First-principles data

| compound | symmetry | system | experiment | theory | result |
|---|---|---|---|---|---|
| alpha-YSF | P4/nmm | - | - | B3PW91 | calculated smallest direct gap 2.671 eV |
| tetragonal B2SeS2 | I41md | 600 K | - | r²SCAN | lattice thermal conductivity 7.5 W/(m K); isotopically pure lattice thermal conductivity 7.8 W/(m K); lattice thermal conductivity in 100 nm grains 4.5 W/(m K); lattice thermal diffusivity 3.2 mm²/s; isochoric heat capacity 2.37 MJ/(m³ K); heat capacity weighted anharmonic linewidth percent of frequency 1.4 |
| rhombohedral Ta2W2O11 | R-3m | tantalum 4f7/2 core state | - | HSE | binding energy from the valence band top 22.75 eV |
| monoclinic C14H18O3 | P21 | - | - | r2SCAN+rVV10 | energy above hull 168 meV/atom; cohesive energy 4.75 eV/atom; density 1.35 g/cm³ |
| orthorhombic In3PTe3 | Pmn21 | - | - | r2SCAN+rVV10 | field gradient Vzz (P) -0.76 ×10²¹ V/m²; field gradient's asymmetry (P) 0.98 |
| monoclinic Ag2Ir3O8 | C2/m | - | - | r²SCAN | nearest neighbours (Ir–O) 1.93 Å; nearest neighbours (Ag–O) 2.21 Å |
| orthorhombic Pt2Al | Pmma | - | formation enthalpy = -264 kJ/mol (quoted from the de Boer 1988 and Pretorius 1991 compilations) | r²SCAN | energy of formation -0.91 eV/atom |
| tetragonal Ti2CrNiIr2Al2 | P-4m2 | - | - | r²SCAN | field gradient Vzz (Ti) -0.09 ×10²¹ V/m²; quadrupole coupling size (Ti) 0.521 MHz; highest NQR line (Ti) 0.111 MHz; field gradient Vzz (Cr) 0.43 ×10²¹ V/m²; field gradient's asymmetry (Cr) 0.00 |
| Pr2TiO5 | Pnma | - | - | r2SCAN+rVV10 | bulk modulus 138 GPa |
| cubic perovskite BaNbO3 | Pm-3m | - | volume = 13.18 Å³/atom (diffraction) | GGA-PBEsol | volume 13.5 Å³/atom |
| hexagonal V4ZnSnC2 | P-6m2 | - | - | r²SCAN | energy of formation -0.41 eV/atom |
| triclinic C10H12ClNO3S | P-1 | - | - | r2SCAN+rVV10 | electrons per atom (filled shells, C 2p) 2.9; band centre from the valence band top (filled shells, C 2p) -4.18 eV; electrons per atom (filled shells, H 1s) 0.7; band centre from the valence band top (filled shells, H 1s) -4.97 eV; electrons per atom (filled shells, O 2p) 4.7; band centre from the valence band top (filled shells, O 2p) -3.21 eV |
| rhombohedral ordered Mg0.2Cd0.8S | R3m | - | - | mBEEF | energy of formation -0.93 eV/atom |
| tetragonal CsTlSeO4 | I-4 | - | - | r2SCAN + spin-orbit coupling | valence spin splitting 8 meV; conduction spin splitting 450 meV |
| buetschliite-type K2Mn(SeO3)2 | - | - | - | HSE | calculated band gap 4.77 eV |
| rhombohedral YMn3(BO3)4 | R3 | - | - | r2SCAN+U | magnetisation 0.71 T |
| MgGeP2O8 | C2/m | - | - | HSE | volume 10.6 Å³/atom |
| orthorhombic Sc3Ni5Ga6 | Pmmn | - | - | r²SCAN | states at the Fermi level 0.55 per eV per atom |
| Pb2Mg2SSe3 | P3m1 | - | - | r²SCAN | mean electron mass 0.47 m_e |
| ZrV5Mo6 | Immm | - | - | r²SCAN | wavelength (dip in reflectance) 440 nm; reflectance (dip in reflectance) 56 % |
| TiV3B4 | Pmm2 | - | - | r²SCAN | bulk modulus 266 GPa |
| monoclinic AgGaSeS | Cc | (010) face, AgSe termination above Ga | - | r²SCAN | tensile surface stress averaged over directions 0.5 N/m |
| Ge(111) [Fd-3m]/InSe(0001) [R3m] junction | - | - | - | r2SCAN+rVV10 | work of separation 0.565 J/m²; shortest distance across 3.40 Å; interface dipole 0.0241 eV |
| Ba4As2S | Fd-3m | - | - | PBEsol+D3(BJ) | energy of formation -1.37 eV/atom |
| monoclinic ordered Sr0.2Ca0.8O | C2/m | - | - | r²SCAN | distance to the next valence band 0.00 eV |
| orthorhombic CdZrO3 | Pnma | - | - | r²SCAN | lowest optical phonon at the zone centre (negative if imaginary) -27.82 cm⁻¹; mean electronic relative permittivity 4.884; long-wavelength refractive index (mean over directions) 2.210 |
| orthorhombic ErSCl | Pmmn | 300 K | - | r2SCAN+rVV10 | median speed (heat carriers along the best direction) 1.8 km/s; median lifetime (heat carriers along the best direction) 20 ps |
| tetragonal Pt12Ga3Sb | P4/mmm | - | - | r²SCAN | absorption of a small sphere in water (400 to 700 nm) 8.4 μm²/μm³; absorption of a small sphere in water (700 to 1350 nm) 2.1 μm²/μm³ |
| orthorhombic Pt2Cu3Zn3 | Pmmm | - | - | r²SCAN | colour CIELAB (L*) 82; colour CIELAB (a*) 3; colour CIELAB (b*) 10; colour CIELAB (C*) 10 |
| BaNi3(P2O7)2 | P21/c | - | - | r2SCAN+U | energy above hull 0.0 meV/atom; density 4.24 g/cm³ |
| CsCN7 | P212121 | - | - | r²SCAN | energy above hull 363 meV/atom; cohesive energy 4.45 eV/atom; density 2.76 g/cm³ |
| orthorhombic MoAgCu2 | Pmm2 | - | - | GGA-PBEsol | lowest optical phonon at the zone centre (negative if imaginary) 50.71 cm⁻¹ |